First-principles data

| Formula | Space group | measured | Functional | Result |
|---|---|---|---|---|
| AlMnV6 | Amm2 | - | r2SCAN + SOC | MAE/V 0.040 MJ/m³; magnetic anisotropy ΔE 0.0067 meV per magnetic atom |
| MnCuAu4 | P4/mmm | - | r2SCAN + SOC | MAE/V -1.77 MJ/m³ |
| FeO4Ta | Cmm2 | - | r2SCAN + SOC | MAE/V 0.27 MJ/m³; magnetic anisotropy ΔE 0.11 meV per magnetic atom; anisotropy field 2.3 T; magnetic hardness parameter κ 2.01; theoretical limit of the magnetic energy product (BH)_max 17 kJ/m³; spin magnetisation 0.29 T |
| CrKO8S2 | P-3 | saturation moment per atom = 0.25 μB (powder, 1.8 K, magnetisation against field) | r2SCAN + SOC | MAE/V -0.011 MJ/m³; magnetic anisotropy ΔE -0.011 meV per magnetic atom; spin magnetisation 0.22 T |